Simulation summary

plutonium iron carbide PuFeC2 in P4/nmm by r2SCAN → magnetization M 0.00 μB/atom
RhCoRu2Ni2 intermetallic in Cm, at 16 GPa by LDA → magnetization M 0.19 μB/atom
CoPdNi2 in R3m by HSE06 → magnetization M 1.01 μB/atom
iron boride FeB4 in Immm by r2SCAN → magnetization M 0.00 μB/atom
Ni9ZnBi2 intermetallic in P4/mmm, on the lattice of Ni9ZnSb2 by r2SCAN → magnetization M 0.08 μB/atom
copper gold fluoride CuAuF5 in C2/c by r²SCAN+rVV10 → magnetization M 0.00 μB/atom
SrLaGaReO6 in R3 by HSE06 → magnetization M 0.15 μB/atom
Ho3GeTe2 in Fddd by r²SCAN+rVV10 (remark: 4f moments left out) → magnetization M 0.00 μB/atom
cadmium tin oxide Cd2SnO4 in Pbam by HSE06 → magnetization M 0.00 μB/atom
VMnFeAl intermetallic in F-43m by PBEsol → magnetization M 0.24 μB/atom [experimental value: saturation moment per atom 0.21 μB (quaternary Heusler with Fe/Mn disorder, 3 K, isothermal magnetization)]
RhSbSe in Pmn21 by r2SCAN → magnetization M 0.00 μB/atom
CuAl2Se4 in I-4 by r²SCAN+rVV10 → magnetization M 0.14 μB/atom
LaIrCu intermetallic in Imma by r2SCAN → magnetization M 0.00 μB/atom
silver niobium oxide Ag7Nb8O24 in R3 by r2SCAN (remark: the magnetic order is undecided) → magnetization M 0.03 μB/atom
Mn2InF5 in P21 by r²SCAN+U → magnetization M 0.00 μB/atom
NiIr3 in I4/mmm by r²SCAN+rVV10 → magnetization M 0.31 μB/atom
indium gallium arsenide In2GaAs3 in P3m1 by r2SCAN → magnetization M 0.00 μB/atom
VMoPt6 intermetallic in C2/m by r2SCAN → magnetization M 0.00 μB/atom
mercury tungsten oxide Hg2WO5 in P1 by r2SCAN → magnetization M 0.00 μB/atom
Y12Ru6Bi intermetallic in Im-3 by r2SCAN → magnetization M 0.09 μB/atom
Fe(NH3)3F3 in P21/c by r²SCAN+U+rVV10 → magnetization M 0.00 μB/atom
scandium plutonium oxide Sc6PuO12 in R-3 by r²SCAN+U → magnetization M 0.11 μB/atom
TiTaB3 in Cmcm by r2SCAN → magnetization M 0.00 μB/atom
yttrium silicide Y8Si in C2/m by r2SCAN → magnetization M 0.00 μB/atom
Ba3AmRu2O9 in P63/mmc by r2SCAN → magnetization M 0.07 μB/atom
Co3CuAl2 intermetallic in P4mm, (110) surface, 5.9 Å film by HISS → magnetization M 0.83 μB/atom
Ag2MgSiSe4 in I-4 by r²SCAN+rVV10 → magnetization M 0.00 μB/atom
tantalum cobalt arsenide Ta2CoAs in P2_1/m by r2SCAN → magnetization M 0.18 μB/atom
dysprosium copper silicide DyCu2Si2 in P4/nmm by r2SCAN (remark: 4f moments left out) → magnetization M 0.00 μB/atom
sodium barium iron hydride NaBaFeH6 in F-43m by r2SCAN → magnetization M 0.11 μB/atom
FePt2Ni intermetallic in P4/mmm, +1.5% biaxial strain in the (001) plane by LDA → magnetization M 1.16 μB/atom
VFeIrAl intermetallic in F-43m by r2SCAN → magnetization M 0.00 μB/atom